First-principles data

With DFT-HSE06, we obtain for CaLaMg4 [Immm] a calculated band gap of 0.00 eV.
Calculations on MgGaAlTe3Se [P1] with r²SCAN+rVV10 yield a vibrational free energy (50 K) of 29 meV/atom, a vibrational free energy (100 K) of 23 meV/atom, a vibrational free energy (200 K) of 0.0 meV/atom, a vibrational free energy (298 K) of -33 meV/atom, a vibrational free energy (600 K) of -180 meV/atom and a vibrational free energy (1000 K) of -433 meV/atom.
With DFT-r2SCAN, we obtain for plutonium copper silicide (Pu2CuSi2) [No. 12] an electrons per atom (filled shells, Pu 6d) of 2.5, a band centre from the Fermi level (filled shells, Pu 6d) of -2.88 eV, an electrons per atom (filled shells, Pu 5f) of 5.3, a band centre from the Fermi level (filled shells, Pu 5f) of -1.14 eV, an electrons per atom (filled shells, Cu 3d) of 9.6 and a band centre from the Fermi level (filled shells, Cu 3d) of -3.53 eV.
Calculations on intermetallic SrPd3Pt2 [No. 191] with DFT-r2SCAN yield a states at the Fermi level of 0.81 per eV per atom.
Calculations on O6 Te1 U1 [No. 14] with DFT-r2SCAN yield a mean Bader charge (U) of 3.14 e, a mean Bader charge (Te) of 3.54 e and a mean Bader charge (O) of -1.11 e.
Calculations on the (103) face of lanthanum tin oxide (La6Sn3O2) [No. 139] (top layer Sn, then 2 La) with DFT-r2SCAN yield a work function of 3.08 eV.
In the lab, TiAl2 (Cmmm) shows a volume of 16.09 Å³/atom (diffraction). Calculations on intermetallic TiAl2 [No. 63] with DFT-r2SCAN yield a volume of 16.0 Å³ per atom.
With r²SCAN+rVV10, we obtain for Si–Te–Se glass (8 at.% Si, 14 at.% Te and 78 at.% Se) (remark: a learned potential made the glass; its conductivities tend to be high) a Cahill-Pohl minimum thermal conductivity at 300 K of 0.23 W/(m K), a Cahill-Pohl minimum thermal conductivity at high temperature of 0.23 W/(m K), a longitudinal speed of sound of 2.02 km/s and a transverse speed of sound of 1.06 km/s.
Calculations on Ga1 In1 Se3 Te1 Zn1 [No. 1] (P1 ordered phase, 50% dissimilar pairs) with PET-OMat-S (machine-learned potential) yield a volume of 28.7 Å³ per atom.
Experiment gives TiTe2 (P-3m1) a volume of 26.76 Å³/atom (diffraction). Calculations on CdI2-type TiTe2 with r²SCAN+D4 yield a volume of 27.7 Å³ per atom.
With DFT-r2SCAN, we obtain for a neutral Sr monovacancy in strontium copper oxide (SrCu3O4) [No. 123] (32 atoms per supercell) a density of states within about 0.4 eV of the Fermi level of 0.344 states/eV per atom, a spin polarisation near the Fermi level of 31.33 %, a net spin moment of the cell of 1.346 μB and a largest spin moment on one atom of 0.304 μB.
Calculations on intermetallic Sr2YNi9 [No. 166] with DFT-r2SCAN yield a site moments (Sr) of -0.04 μB and a site moments (Y) of -0.07 μB.
Calculations on a B1 Co6 Si2(10-10) slab [No. 189] (top layer Co, then Si) with DFT-r2SCAN yield a moment within spheres of topmost atoms (Co) of 1.69 μB.
Calculations on Fe2Pd6B [Fm-3m] with DFT-r2SCAN yield a states at the Fermi level per eV per atom of its element (Fe 3d) of 0.72, a states at the Fermi level per eV per atom of its element (Pd 4d) of 0.097 and a states at the Fermi level per eV per atom of its element (B 2p) of 0.12.
With r²SCAN+rVV10, we obtain for the (101) surface of LiHgAsS4 [I-4] a surface energy of 0.38 J/m².
With r²SCAN+rVV10 with HSE06 band edges, we obtain for Zr on Pr's site in Cs3Pr2PmS6 [C2/m] (remark: further charges may be stable) a zero phonon line (hole capture at charge 0) of 2.64 eV, a relaxation energy (hole capture at charge 0) of 0.36 eV, a mean phonon energy (hole capture at charge 0) of 32 meV, a lower bound on the Huang Rhys factor (hole capture at charge 0) of 11.3, a classical barrier to nonradiative capture (hole capture at charge 0) of 3.68 eV and an emission peak if radiative (hole capture at charge 0) of 2.29 eV.
With DFT-r2SCAN, we obtain for Ti2CoSi2 [C2/m] a bulk modulus of 167 GPa.
Calculations on Ga1 Nb3 O24 P6 [No. 146] with DFT-r2SCAN yield a field gradient Vzz (Ga) of 0.21 ×10²¹ V/m², a field gradient's asymmetry (Ga) of 0.00, a quadrupole coupling size (Ga) of 0.884 MHz and a highest NQR line (Ga) of 0.442 MHz.
Calculations on SrAg2RuF8 [P2/m] with r²SCAN shifted to the HSE06 gap yield a refractive index at 589 nm (at 31° from a) of 1.77, a refractive index at 589 nm (along b) of 1.92 and a refractive index at 589 nm (at 37° from c) of 2.24.
With DFT-HSE06, we obtain for barium indium fluoride (BaInF6) [No. 13] a sizes of the largest moments within atomic spheres (F) of 0.47 μB.
Calculations on the (010) face of barium yttrium indium selenide (Ba2YInSe5) [No. 36] (top layer Se, then InSe) with r²SCAN+rVV10 yield a filled surface states above valence top of 0.62 eV and a tensile surface stress averaged over directions of 0.4 N/m.
With B3LYP, we obtain for ferroelectric Sn2P2S6 (remark: it relaxed far from the starting structure) a calculated least direct gap of 3.87 eV.
Calculations on CaIn2O4 [Fd-3m] (-1.2% biaxial strain in the (001) plane) with r²SCAN+rVV10 yield a volume of 14.1 Å³ per atom.
Calculations on antiferroelectric KCN with r²SCAN+rVV10 yield a calculated least direct gap of 5.83 eV.